Computed values

Within Meep, on r2SCAN with the gap of HSE06, cubic Ba2InNbO6 (Fm-3m) is found to have a wire-grid extinction ratio at 193 nm of 40.0 dB and a wire-grid transmittance at 193 nm of 19 %.
monoclinic In5P4Sb (Cm) (+3% uniaxial strain along [100]) was studied in Hartree-Fock, where its energy relative to the unstrained cell equals 9.317 meV/atom and its uniaxial stress, positive in tension equals 3.503 GPa.
hexagonal AlInTi6 (P-6m2) was studied in DFT-r2SCAN, where its bulk modulus equals 109 GPa.
Holmium incorporated on the silver sublattice in tetragonal AgCuIn2S4 (I-42m) was studied in DFT-HSE06 (remark: further charges may be stable; 4f levels left out), where its transition level above valence band (+2/+1) equals 1.02 eV, its transition level below conduction band (+2/+1) equals 0.06 eV, its transition level above valence band (+1/0) equals 1.07 eV and its transition level below conduction band (+1/0) equals 0.01 eV.
orthorhombic Al2NiPt2Ti (Amm2) was studied in PET-OMat-S (machine-learned potential), where its volume equals 14.4 Å³/atom.
A silver-site vacancy in tetragonal AgAlMg2Te4 (I-42m) was studied in r2SCAN+rVV10 with HSE06 band edges (remark: further charges may be stable), where its zero phonon line (electron capture at charge 0) equals 2.28 eV, its relaxation energy (electron capture at charge 0) equals 0.39 eV, its mean phonon energy (electron capture at charge 0) equals 23 meV, its lower bound on the Huang Rhys factor (electron capture at charge 0) equals 17.4, its classical barrier to nonradiative capture (electron capture at charge 0) equals 2.25 eV and its emission peak if radiative (electron capture at charge 0) equals 1.88 eV.
Within DFT-r2SCAN, Sc6Ru5As (Immm) is found to have an elastic constant (C44) of 57.2 GPa, an elastic constant (C55) of 82.4 GPa and an elastic constant (C66) of 57.7 GPa.
La3Y13O24 (C2) was studied in DFT-r2SCAN, where its elastic constant (C44) equals 69.0 GPa, its elastic constant (C55) equals 50.0 GPa, its elastic constant (C66) equals 63.4 GPa, its elastic constant (C15) equals 0.9 GPa, its elastic constant (C25) equals 0.4 GPa and its elastic constant (C35) equals 0.8 GPa.
Within DFT-r2SCAN, CeMgNi4 (F-43m) is found to have a volume of 14.1 Å³/atom.
Within DFT-r2SCAN, tetragonal Ag4ScY (P4/mmm) is found to have an interband ε2 (3 eV) of 7.9 and an interband ε2 (5 eV) of 6.0.
Within DFT-r2SCAN, tetragonal BaIrSi3 (I4mm) is found to have a states at Fermi level with spin-orbit coupling of 0.37 per eV per atom.
tetragonal CuTaTi (P4/nmm) was studied in DFT-PBEsol, where its resistivity times mean free path, ρλ (in the basal plane) equals 5.984 10⁻¹⁶ Ω m², its resistivity times mean free path, ρλ (along c) equals 18.40 10⁻¹⁶ Ω m², its Poisson's ratio (Hill average) equals 0.320, its longitudinal speed of sound in a polycrystal equals 4.836 km/s, its transverse speed of sound in a polycrystal equals 2.490 km/s and its elastic Debye temperature equals 335.5 K.
CaLa2RhO6 (P21/c) was studied in PBEsol+U, where its electronic permittivity equals 6.33, its ionic permittivity equals 16.1, its refractive index equals 2.52, its birefringence equals 0.087, its reflectance below the gap equals 0.186 and its electronic polarisability equals 20.5 Å³ per formula unit.
tetragonal Cu2MgO4 (I41/amd) (at 600 K) was studied in DFT-r2SCAN, where its median free path (heat carriers) equals 19 nm, its median speed (heat carriers) equals 4.1 km/s and its median lifetime (heat carriers) equals 4.5 ps.
Within PET-OMat-S (machine-learned potential), tetragonal AlInMgTe4 (I-4) (remark: without LO-TO splitting) is found to have a highest zone-center phonon frequency of 309 cm-1.
LaNiGa11 (C2/m) was studied in DFT-r2SCAN, where its electrons per atom (filled shells, La 5d) equals 2.1, its band centre from the Fermi level (filled shells, La 5d) equals -2.72 eV, its electrons per atom (filled shells, La 4f) equals 0.2, its band centre from the Fermi level (filled shells, La 4f) equals -1.19 eV, its electrons per atom (filled shells, Ni 3d) equals 8.9 and its band centre from the Fermi level (filled shells, Ni 3d) equals -2.18 eV.
F-43m InSb(110) on P-4m2 AlInP2(112) [zincblende (110)] was studied in r2SCAN+rVV10, where its work of separation equals 0.72 J/m², its shortest distance across equals 2.56 Å and its interface dipole equals -0.27 eV.
Within a hybrid's calculation of manganese's light (HSE06 ΔSCF on r2SCAN+U's structure, scaled to measurement), rhombohedral CaF6Sn (R-3) is found to have an energy of Mn²⁺'s emission of 2.33 eV.
orthorhombic Br2CSe4 (Pna21) was studied in rVV10, where its lowest optical phonon at the zone centre (negative if imaginary) equals 16.35 cm⁻¹.
Fm-3m Pt(111) on P-3m1 MgBr2(0001) was studied in r2SCAN+rVV10 (remark: this method failed a lab check: work of separation), where its work of separation equals 0.424 J/m².
Within DFT-r2SCAN, a neutral carbon-site vacancy in orthorhombic C6LaN9 (Cmcm) (site 16h at 0.14 0.36 0.55, C-rich) is found to have a change of net moment of 0.0 μB.
Mg2MnPd5 (Pbam) was studied in DFT-r2SCAN, where its quadrupole coupling size (Mn) equals 14.2 MHz and its highest NQR line (Mn) equals 4.20 MHz.
Within PBEsol+DMFT, Au3Pd (I4/mmm) (on the lattice of Au3Cu) is found to have a largest lasting moment of a d shell in the paramagnet of 0.010 μB, a largest instantaneous moment of a d shell of 0.618 μB and a mass enhancement of the quasiparticles of 1.012.
Rb6Mn3Cl14 (P3) was studied in DFT-HSE06, where its calculated least direct gap equals 1.25 eV.